Computed values

| Crystal | Space group | Case | expt. | Functional | Remark | Result |
|---|---|---|---|---|---|---|
| BaZn₂Ge₂ | I4/mmm | - | - | r2SCAN | - | single-crystal elastic constant C11 109 GPa; single-crystal elastic constant C12 30.4 GPa; single-crystal elastic constant C13 40.3 GPa; single-crystal elastic constant C33 94.4 GPa; single-crystal elastic constant C44 45.4 GPa; single-crystal elastic constant C66 42.1 GPa |
| Ta2N | P-31m | - | formation enthalpy -270.7 kJ/mol, or -0.9352 eV/atom (298.15 K, combustion bomb calorimetry) | r2SCAN | - | formation energy -1.03 eV/atom |
| cristobalite-type boron orthophosphate | I4̄ | (112) surface plane, top layer half a plane of O, then BP, from the bulk band edges | - | HSE06 | - | CBM depth below vacuum 2.77 eV |
| HfTiNi6 | P-6m2 | - | - | PET-OMat-S (machine-learned potential) | - | frequency of the lowest Γ-point optical mode (negative values denote imaginary frequencies) 117.8 cm^-1 |
| RhNiSi₄ | R3̄m | - | - | PET-OMat-S (machine-learned potential) | - | frequency of the lowest Γ-point optical mode (negative values denote imaginary frequencies) 80.32 cm^-1 |
| NaAgTlGaPo4 | I-4 | - | - | HSE06+D3 | - | calculated band-gap energy 0.09 eV |
| LiZrIrSn | F4̄3m | - | - | HSE06 | - | single-crystal elastic constant C44 111.2 GPa; Hill-averaged Poisson ratio 0.267; polycrystalline longitudinal sound velocity 5.144 km s⁻¹; shear sound speed (polycrystalline) 2.902 km s⁻¹; elastic Debye temperature θD 376.4 K |
| SrLaZn₂Si₂ | P3̄m1 | - | - | r2SCAN | - | single-crystal elastic constant C11 157 GPa; single-crystal elastic constant C12 29.7 GPa; single-crystal elastic constant C13 32.3 GPa; single-crystal elastic constant C33 102 GPa; single-crystal elastic constant C44 42.8 GPa; single-crystal elastic constant C14 -0.3 GPa |
| HfSnSe₂Te₂ | Pm | - | - | rVV10 | - | bulk modulus B0 27 GPa |
| Li₄MnSn₂Se₇ | Cc | - | - | r2SCAN+rVV10 | - | magnitude of the Mn spin magnetic moment with spin-orbit coupling 4.29 μB |
| SrYCuTe₃ | Cmcm | - | - | r2SCAN+rVV10 | - | bulk modulus B0 44 GPa |
| ZrTaCSn | P3̄m1 | (112̄0) surface plane, 8.2 Å thick film | - | r2SCAN+D3(BJ) | - | electronic DOS in a window of about ±0.2 eV centered on the Fermi energy 0.449 states/eV per atom |
| β-carborundum | - | substitutional arsenic on the silicon site, at the chemical potential limit most favorable to the defect | - | r2SCAN with HSE06 band edges | further charges may be stable | formation energy at the VBM for charge state +1 0.05 eV; formation energy at the VBM for charge state 0 2.24 eV |
| MnFeAl12 | Amm2 | neutral Al vacancy (next to 9 Al and 2 Mn), 28-atom cell | - | BEEF-vdW | - | electronic DOS in a window of about ±0.4 eV centered on the Fermi energy 0.388 states/eV per atom; degree of spin polarisation around EF -14.51 %; net spin magnetic moment per cell 1.394 μB; maximum local spin moment 0.980 μB |
| Sr₂MgIr₃Sn₄ | P4̄m2 | - | - | r2SCAN | - | DOS(EF) 0.62 per eV per atom |
| scandium orthoaluminate perovskite | - | substitutional nitrogen on the oxygen site, 8d site (0.19, 0.56, 0.69) | - | r2SCAN with HSE06 band edges | further charges may be stable | zero-phonon line energy E_ZPL for capture of an electron by the defect with charge 0 4.35 eV; Franck–Condon shift for electron capture at charge 0 1.25 eV; mean phonon energy of the q → q − 1 electron-capture transition with q = 0 69 meV; HR factor S, lower limit (e⁻ capture, charge state 0) 18.1; vertical emission energy for radiative electron capture by the 0 state 3.10 eV |
| FrCoCl₃ | P6₃/mmc | - | - | r2SCAN+U+rVV10 shifted to the HSE06 gap | - | ordinary refractive index at 589 nm 1.79; real part of the refractive index for E ∥ c at 589 nm 1.81 |
| ScFe₃Co₈Ga₄ | R3̄m | - | - | r2SCAN+DMFT at 600 K with a fixed double counting | - | magnetic-ion contribution to the states at the poorer edge of the DMFT gap (0 if there is no gap or a wide band sets it) 0.00 %; site-averaged persistent magnetic moment μ_Fe in DMFT 2.60 μB |
| CIN | P4/nmm | - | - | optB88-vdW | - | electron effective mass 1.40 m_e |
| MnRh₄Al₃ | Pmmm | - | - | r2SCAN | - | shear modulus G 112 GPa; elastic modulus 285 GPa; Poisson's ratio 0.27; density ρ 8.48 g/cm3; bulk modulus −V(∂P/∂V) 204 GPa; elastic anisotropy index Aᵁ 0.04 |
| Sr₂IrPd₃Sn₄ | P4̄m2 | - | - | r2SCAN | - | bare intraband plasma frequency ħω_p 4.48 eV; minimum unscreened plasma energy over polarizations 2.56 eV; lowest plasmon frequency 12.20 eV; plasmonic quality factor −ε1/ε2 at 633 nm 0.88; αs (opaque sample) 36 %; visible transmittance T_vis at a film thickness of 10 nm 42 % |
| SmMn₂Ge₂ | I4/mmm | - | - | r2SCAN | - | abs(CQ) for Ge 47.4 MHz; Ge NQR frequency ν_NQR (highest line) 7.90 MHz |
| La₅CuAg₄ | P4/mmm | - | - | r2SCAN | - | absorption cross section per unit volume of a small sphere in water from 400 to 700 nm 26 μm²/μm³; absorption cross section per unit volume of a small sphere in water from 700 to 1350 nm 7.6 μm²/μm³ |
| Ba₄AgSn₃O₁₂ | Im3̄m | - | - | r2SCAN | - | avg. Bader charge (Ag) 1.42 e; avg. Bader charge (Ba) 1.59 e; avg. Bader charge (Sn) 2.57 e; avg. Bader charge (O) -1.29 e |
| Rb₂PbO₃ | Cmc2₁ | - | - | HSE06+D3 | - | formation energy -1.27 eV/atom |
| tetragonal SrHfO3 | I4/mcm | -1.5% uniaxial strain along [110] | - | GLLB-SC | doubtful | hole effective mass (harmonic mean over directions) 2.947 m_e |
| RbAg₃S₂ | C2/m | - | - | r2SCAN shifted to the HSE06 gap | - | calculated optical absorption onset relative to Eg 0.12 eV; optical absorption edge at 10 μm⁻¹ (direct transitions only) 2.54 eV; direct optical absorption coefficient α at λ = 589 nm 7.7 per μm; η_max of an ideal 0.5 μm thick solar cell (direct transitions only) 28.6 % |
| Ca₄NiSe₆ | R3̄c | - | - | LDA | doubtful: the gap is so narrow that the bands may be crossed or inverted | calculated band-gap energy 0.04 eV |
| Pt2InSn2 | P63/mmc | - | - | r2SCAN | - | perceptual lightness L* 79; redness (a*) 0.00; CIELAB yellow-blue coordinate b* -4; C*ab 4 |
| Ba₂OsBiO₆ | R3̄ | +1.5% [11̄00] uniaxial strain | - | r2SCAN+D3(BJ) | not the ground state | magnetic moment 0.30 μ_B/atom |
| Bi₂MgHfO₆ | R3 | - | - | r2SCAN shifted to the HSE06 gap+SOC | - | optical absorption edge at 1 μm⁻¹ (direct transitions only) 3.87 eV; calculated optical absorption onset relative to Eg 0.07 eV; optical absorption edge at 10 μm⁻¹ (direct transitions only) 3.94 eV; direct optical absorption coefficient α at λ = 589 nm 0.00 per μm; η_max of an ideal 0.5 μm thick solar cell (direct transitions only) 0.1 % |
| Ca₃ZrSi₂O₉ | P2₁/c | calcium vacancy, crystallographic site 4e at (0.36, 0.08, 0.39), synthesis conditions most favoring the defect | - | r2SCAN with HSE06 band edges | - | formation energy at the VBM for charge state +4 1.64 eV; formation energy at the VBM for charge state +3 1.68 eV; formation energy at the VBM for charge state +2 1.75 eV; formation energy at the VBM for charge state +1 2.79 eV; formation energy at the VBM for charge state -1 5.10 eV; formation energy at the VBM for charge state -2 6.96 eV |